Computed values

monoclinic NbVO₄ (C2/m, #12) by r²SCAN+U → phonon contribution to the entropy (T = 50 K) 3.6 J/(mol K), phonon contribution to the entropy (T = 100 K) 19.8 J/(mol K), phonon contribution to the entropy (T = 200 K) 63.0 J/(mol K), phonon contribution to the entropy (T = 298 K) 103.2 J/(mol K), phonon contribution to the entropy (T = 600 K) 191.4 J/(mol K), phonon contribution to the entropy (T = 1000 K) 263.4 J/(mol K)
orthorhombic Sr₃Ag₉Al₂ (Immm, #71) by r²SCAN → hull distance 73 meV atom⁻¹, cohesive energy per atom 2.93 eV/atom, D(EF) 0.40 per eV per atom, bare Sommerfeld coefficient 13.2 mJ/(mol K²), ρ_calc 6.81 g/cc
Ba2AuBi (Fm-3m) by r²SCAN+rVV10 → phonon contribution to the entropy (T = 50 K) 67.2 J/(mol K), phonon contribution to the entropy (T = 100 K) 126.4 J/(mol K), phonon contribution to the entropy (T = 200 K) 192.8 J/(mol K), phonon contribution to the entropy (T = 298 K) 232.4 J/(mol K), phonon contribution to the entropy (T = 600 K) 301.6 J/(mol K), phonon contribution to the entropy (T = 1000 K) 352.8 J/(mol K)
hexagonal La₆NiGa₂ (P6̄2m, #189) by r²SCAN → hull distance 42 meV atom⁻¹, cohesive energy per atom 4.13 eV/atom, D(EF) 0.89 per eV per atom, bare Sommerfeld coefficient 18.81 mJ/(mol K²), ρ_calc 6.63 g/cc
tetragonal SrRuP (P4/nmm, #129) by PBEsol+DMFT → γ 4.908 mJ/(mol K²)
tetragonal Nb₃Ga₂ (P4/mbm, #127) by r²SCAN → hull distance 0.0 meV atom⁻¹, cohesive energy per atom 5.44 eV/atom, D(EF) 0.37 per eV per atom, bare Sommerfeld coefficient 4.35 mJ/(mol K²), ρ_calc 8.30 g/cc
orthorhombic TmAgSe₂ (P2₁2₁2₁, #19) by r²SCAN → Cv(50 K) 48.8 J/(mol K), Cv(100 K) 79.2 J/(mol K), Cv(200 K) 93.6 J/(mol K), Cv(298 K) 96.8 J/(mol K), Cv(600 K) 99.2 J/(mol K), Cv(1000 K) 99.6 J/(mol K)
V2W3Al (C2/m) by r²SCAN → cohesive energy per atom 6.22 eV/atom, D(EF) 0.69 per eV per atom, bare Sommerfeld coefficient 9.78 mJ/(mol K²), ρ_calc 12.65 g/cc, E_form (SOC) -0.070 eV/atom
InSnO2 (R-3m) by r²SCAN → hull distance 107 meV atom⁻¹, cohesive energy per atom 4.24 eV/atom, D(EF) 0.12 per eV per atom, bare Sommerfeld coefficient 1.12 mJ/(mol K²), ρ_calc 6.98 g/cc, E_form (SOC) -1.394 eV/atom
tetragonal TiNbNiAu (P4mm, #99) by r²SCAN → hull distance 61 meV atom⁻¹, cohesive energy per atom 5.10 eV/atom, D(EF) 0.50 per eV per atom, bare Sommerfeld coefficient 4.72 mJ/(mol K²), ρ_calc 10.6 g/cc, E_form (SOC) -0.322 eV/atom
rhombohedral Sc₄S (R3̄m, #166) by r²SCAN → hull distance 63 meV atom⁻¹, cohesive energy per atom 4.60 eV/atom, D(EF) 0.71 per eV per atom, bare Sommerfeld coefficient 8.35 mJ/(mol K²), ρ_calc 3.08 g/cc
triclinic Al₂O₂(CO₃) (P1̄, #2) by r²SCAN+rVV10, harmonic → upper bound over lower bound of the lowest forbidden phonon frequency range (DFT-r2SCAN, 1 if there is none) 1.02, zero-point energy (ZPE) calculated with r2SCAN 109.1 meV atom⁻¹, vib. entropy (298 K, r2SCAN) 96.8 J/(mol K)
monoclinic CoAgCu₄ (C2/m, #12), superlattice, 2/2 stacking by PBEsol+DMFT → γ 25.686 mJ/(mol K²)
cubic Rb₂Cd₂(SO₄)₃ (P2₁3, #198) by r²SCAN → Cv(50 K) 122 J/(mol K), Cv(100 K) 200 J/(mol K), Cv(200 K) 276 J/(mol K), Cv(298 K) 329 J/(mol K), Cv(600 K) 414 J/(mol K), Cv(1000 K) 448 J/(mol K)
wolframite-type ScNbO4 (P2/c) by PET-OMAD-S (machine-learned potential) → min. optical phonon freq. at Γ (imag. as negative) 133.4 cm-1, average linear thermal expansion coefficient at 300 K 4.135 ppm/K, Grüneisen parameter at 300 K 0.739, isobaric heat capacity Cp at T = 300 K 114.12 J/(mol K), entropy at 298.15 K 105.84 J/(mol K)
monoclinic AgInTeS (Cc, #9) by r²SCAN+rVV10 → Cv(50 K) 45.2 J/(mol K), Cv(100 K) 71.2 J/(mol K), Cv(200 K) 89.6 J/(mol K), Cv(298 K) 94.8 J/(mol K), Cv(600 K) 98.4 J/(mol K), Cv(1000 K) 99.2 J/(mol K)
tetragonal Sr₂CuAu₃Sb₄ (P4̄m2, #115) by r²SCAN+rVV10 → hull distance 78 meV atom⁻¹, cohesive energy per atom 3.60 eV/atom, D(EF) 0.29 per eV per atom, bare Sommerfeld coefficient 6.8 mJ/(mol K²), ρ_calc 8.85 g/cc, E_form (SOC) -0.544 eV/atom
B2 FeAl, [001]–[110] shear strain: +4.5% by PBEsol+DMFT → γ 11.234 mJ/(mol K²)
InTaSe4 (C2/m) by r²SCAN+rVV10 → hull distance 74 meV atom⁻¹, cohesive energy per atom 4.33 eV/atom, D(EF) 0.03 per eV per atom, bare Sommerfeld coefficient 0.48 mJ/(mol K²), ρ_calc 6.77 g/cc, E_form (SOC) -0.695 eV/atom
tetragonal Sr₂RhFeSi₂ (P4̄m2, #115) by PBEsol+DMFT → γ 15.384 mJ/(mol K²)
monoclinic Nd₂MgSnO₆ (P2₁/c, #14) by r²SCAN → Cv(50 K) 30 J/(mol K), Cv(100 K) 81 J/(mol K), Cv(200 K) 158 J/(mol K), Cv(298 K) 197 J/(mol K), Cv(600 K) 234 J/(mol K), Cv(1000 K) 244 J/(mol K)
tetragonal SrNiSn₃ (I4mm, #107) by PBEsol+DMFT → γ 4.305 mJ/(mol K²)
tetragonal KCuTe₂ (P4/nmm, #129) by r²SCAN+rVV10, harmonic → upper bound over lower bound of the lowest forbidden phonon frequency range (DFT-r2SCAN, 1 if there is none) 1, zero-point energy (ZPE) calculated with r2SCAN 18.6 meV atom⁻¹, vib. entropy (298 K, r2SCAN) 184.4 J/(mol K)
monoclinic AlSi₂Te₆ (C2/c, #15) by r²SCAN+rVV10 → hull distance 110 meV atom⁻¹, cohesive energy per atom 3.25 eV/atom, D(EF) 0.29 per eV per atom, bare Sommerfeld coefficient 6.12 mJ/(mol K²), ρ_calc 4.77 g/cc, E_form (SOC) -0.096 eV/atom
B2 RuAl (Pm-3m), -1.5% uniaxial strain along [111] by PBEsol+DMFT → γ 4.494 mJ/(mol K²)
beta-MgPd₃ (Pm3̄m, #221) by r²SCAN → hull distance 8 meV atom⁻¹, cohesive energy per atom 3.97 eV/atom, D(EF) 0.91 per eV per atom, bare Sommerfeld coefficient 8.60 mJ/(mol K²), ρ_calc 9.39 g/cc
tetragonal CrMnIr₆ (P4/mmm, #123) by r²SCAN → hull distance 5 meV atom⁻¹, cohesive energy per atom 6.43 eV/atom, D(EF) 0.75 per eV per atom, bare Sommerfeld coefficient 14.24 mJ/(mol K²), ρ_calc 18.93 g/cc, E_form (SOC) -0.250 eV/atom
monoclinic CsAlBP₂O₈(OH) (P2₁/c, #14) by r²SCAN → phonon contribution to the entropy (T = 50 K) 20 J/(mol K), phonon contribution to the entropy (T = 100 K) 58 J/(mol K), phonon contribution to the entropy (T = 200 K) 142 J/(mol K), phonon contribution to the entropy (T = 298 K) 219 J/(mol K), phonon contribution to the entropy (T = 600 K) 405 J/(mol K), phonon contribution to the entropy (T = 1000 K) 572 J/(mol K)
orthorhombic Zr₂TiCo₆P₆ (Fmmm, #69) by PBEsol+DMFT → γ 57.57 mJ/(mol K²)
orthorhombic SbSeI (Pnma, #62) by r²SCAN+rVV10 → phonon contribution to the entropy (T = 50 K) 29.1 J/(mol K), phonon contribution to the entropy (T = 100 K) 64.8 J/(mol K), phonon contribution to the entropy (T = 200 K) 110.7 J/(mol K), phonon contribution to the entropy (T = 298 K) 139.5 J/(mol K), phonon contribution to the entropy (T = 600 K) 191.1 J/(mol K), phonon contribution to the entropy (T = 1000 K) 229.2 J/(mol K) [experiment: standard entropy 155.2 J/(mol K) (298 K, EMF)]
monoclinic Mn₃Cr₃O₈ (C2/m, #12) by r²SCAN+U → Cv(50 K) 22 J/(mol K), Cv(100 K) 83 J/(mol K), Cv(200 K) 196 J/(mol K), Cv(298 K) 260 J/(mol K), Cv(600 K) 322 J/(mol K), Cv(1000 K) 339 J/(mol K)
orthorhombic La₃P₂S (Immm, #71) by r²SCAN+rVV10 → hull distance 0.0 meV atom⁻¹, cohesive energy per atom 5.90 eV/atom, D(EF) 0.28 per eV per atom, bare Sommerfeld coefficient 4.02 mJ/(mol K²), ρ_calc 5.27 g/cc